Crystal & Symmetry & Case & lab value & Theory & Remark & Result \\
\hline
Sr2Pt2Cu & Immm & - & - & r²SCAN & - & bare plasma frequency ω$_{pl}$ 4.17 eV; Fermi velocity v$_F$ (rms) 6.99 ×10⁵ m/s; ρ$_0$ × λ 20.6 ×10⁻¹⁶ Ω m²; minimum unscreened plasma frequency 3.23 eV; max. plasma freq. 5.05 eV; best-axis ρλ 16.5 ×10⁻¹⁶ Ω m² \\
tetragonal CrVMoWC₂ & #99 & - & - & r²SCAN & - & mass density 10.20 g/cc; nearest-neighbor distance averaged over all atoms 2.065 Å; cell length a 3.016 Å; c-axis length 7.280 Å; mean distance d$_{avg}$ of the 5 nearest atoms from the W site 2.163 Å \\
Pr(SO$_4$)Cl & P2$_1$/c, No. 14 & - & - & r²SCAN & - & Frohlich constant for electrons 5.24; stabilisation energy of the electron polaron 229 meV; polaronic electron mass 6.5 mₑ; hole polaron coupling constant (Froehlich alpha) 7.12; averaged LO-phonon energy E$_{LO}$ 40 meV \\
Y$_4$Au$_2$In$_5$ & P2/m, No. 10 & - & - & r²SCAN & - & hyperbolic bandwidth 0.00 eV; ⟨ε$_2$^inter⟩ (800–2500 nm) 36 \\
MgV$_3$O(PO$_4$)$_3$ & P2$_1$, No. 4 & - & - & r2SCAN+U & - & E$_{VBM}$ − E$_{VBM}$(opposite spin) 1.94 eV; onset of opposite-spin states above the bottom of the conduction band 1.57 eV \\
ScNbO$_4$ & Pnc2, No. 30 & magnesium at the scandium position & - & r2SCAN with HSE06 band edges & - & zero-phonon line energy E$_{ZPL}$ for capture of an electron by the defect with charge 0 3.91 eV \\
LiH$_2$AsO$_4$(100) surface & Pna2$_1$, No. 33 & top layer H (out of LiH$_2$), then O, O, As, 2 O, LiH$_2$, LiH (out of LiH$_2$) and O & - & r²SCAN & - & specific surface energy 0.42 J m-2 \\
Ca$_3$Mn$_2$V$_3$O$_{12}$ & Ia-3d, No. 230 & - & - & r2SCAN+U & - & Mn 3d electron count per atom (filled states) 5.1; manganese 3d band centre (filled states only, Fermi level at zero) -4.17 eV; V 3d electron count per atom (filled states) 3.0; vanadium 3d band centre (filled states only, Fermi level at zero) -5.79 eV; O 2p electron count per atom (filled states) 5.0; oxygen 2p band centre (filled states only, Fermi level at zero) -5.31 eV \\
SrCaSn(PO$_4$)$_2$ & P2$_1$/m, No. 11 & - & - & r²SCAN & - & formation energy from the elements -2.73 eV per atom \\
CaCu$_2$SiSe$_4$ & I-42m, No. 121 & - & - & GGA-PBEsol & - & wavenumber of the lowest-lying optical phonon at the Brillouin zone centre (negative if imaginary) 24.69 cm-1 \\
SrAu$_5$ & P6/mmm, No. 191 & - & - & GGA-PBEsol & - & K$_0$ 114 GPa \\
Cs$_2$YNpS$_4$ & P2/m, No. 10 & - & - & r2SCAN+rVV10 & - & electron effective mass 0.51 mₑ \\
Fe$_3$S(100) surface & I-4, No. 82 & top layer Fe, then S, Fe, Fe and Fe & - & r²SCAN & - & WF 4.15 eV \\
Sc$_5$MgAg$_3$ & P6$_3$/mcm, No. 193 & - & - & r²SCAN & - & magnetization 0.046 T; spin polarization at the Fermi level 31 % \\
Hf$_2$FeAl$_3$ & Pmna, No. 53 & double counting: fixed, kelvin: 600 & - & r2SCAN+DMFT at 600 K with a fixed double counting, paramagnetic & - & band gap of the paramagnetic state from DMFT 0.0 eV \\
CaRh$_2$Ga$_2$ & P4/mbm, No. 127 & - & - & r²SCAN & - & ε$_1$ at 633 nm 0.10; imaginary dielectric function ε$_2$(633 nm) 17 \\
Ca$_4$MgSi$_2$N$_6$ & Fddd, No. 70 & - & - & r²SCAN & - & E$_{hull}$ 0.0 meV per atom; cohesive energy 5.03 eV per atom; mass density 3.08 g/cc \\
ZrSnO$_4$ & P2$_1$/c, No. 14 & - & - & LAK & - & theoretical band gap 3.57 eV \\
Na$_2$Zn$_3$SnAs$_4$ & Cm, No. 8 & - & - & HSE06 & - & theoretical band gap 0.27 eV \\
NaLuS$_2$ & R-3m, No. 166 & interstitial sulfur, defect formation energy minimized over growth conditions & - & r2SCAN with HSE06 band edges & - & energy of formation for net charge +2 with the electron chemical potential at the VBM 1.08 eV; energy of formation for net charge +1 with the electron chemical potential at the VBM 1.24 eV; energy of formation for net charge 0 with the electron chemical potential at the VBM 1.74 eV; energy of formation for net charge -1 with the electron chemical potential at the VBM 5.40 eV; energy of formation for net charge -2 with the electron chemical potential at the VBM 7.96 eV \\
Ca4Ni4Al & C2/m & +1.5% biaxial strain in the (010) plane & - & HISS & doubtful & DOS near E$_F$ (about ±0.2 eV) 0.369 states/eV per atom \\
Cs$_2$CaCu$_3$F$_{12}$ & R-3m, No. 166 & - & - & HSE06 & - & theoretical bandgap E$_g$ for a single spin orientation 2.16 eV \\
BaSb$_2$F$_{12}$ & P-1, No. 2 & antimony-121 Mössbauer spectra & - & r2SCAN+rVV10 & - & δ$_{IS}$ (Sb, rel. to InSb) 9.85 mm/s; quadrupolar coupling constant at the Sb nucleus -1.28 mm/s; Sb-site V$_{zz}$ 2.92 ×10²¹ V/m²; EFG asymmetry (Sb) 0.86 \\
RbGeBrF$_2$ & P2$_1$/m, No. 11 & - & - & r2SCAN+rVV10 & - & Rb 4p electron count per atom (filled states) 6.0; occupied Rb 4p band centre relative to the VBM -9.06 eV; Ge 4s electron count per atom (filled states) 1.6; occupied Ge 4s band centre relative to the VBM -4.53 eV; Ge 4p electron count per atom (filled states) 1.2; occupied Ge 4p band centre relative to the VBM -2.89 eV \\
Mg4CdSe5 & P3m1 & - & - & r²SCAN & - & ordinary refractive index 2.141; n$_c$ 2.149 \\
KTlCl$_4$(001) surface & I4$_1$/a, No. 88 & film 11.3 angstroms in thickness & - & mBEEF & - & surface ionization energy 8.32 eV \\
Ag$_2$ZnSiO$_4$ & Pc, No. 7 & - & - & r2SCAN+rVV10 & - & static dielectric constant κ 9.2 \\
Ag$_5$In$_2$O$_6$ & P-31m, No. 162 & - & - & r²SCAN & - & reflectance at 450 nm 22 %; reflectance at 550 nm 20 %; reflectance at 633 nm 19 %; reflectance at 650 nm 19 % \\
HfTaCSb & P63mc & - & - & HISS+SOC & - & DOS near E$_F$ (about ±0.2 eV) 0.173 states/eV per atom \\
ilmenite-type MnGeO3 & R-3 & - & MnGeO3 (Pbca): volume 12.20 Å³/atom (diffraction); MnGeO3 (orthopyroxene, Pbca): density 4.777 g/cm³ (calculated from lattice constants, X-ray diffraction) & r2SCAN+U & - & equilibrium volume at 300 K 10.59 Å³ per atom; density at 300 K 5.51 g/cc; static bulk modulus 181 GPa; K(T = 0 K) 176 GPa \\
Ba$_2$Ag$_4$Sb$_3$As & P-4m2, No. 115 & - & - & r2SCAN+rVV10 & - & resistivity–mean free path product along the worst axis 78.2 ×10⁻¹⁶ Ω m² \\
Ba2Ti3Se8 & C2/m & - & - & r2SCAN+rVV10 & - & effective electron mass in the b direction 0.52 mₑ; electron effective mass m$_e$* at 16° from a 5.9 mₑ; electron m* at 16° relative to the a–b plane normal 12 mₑ \\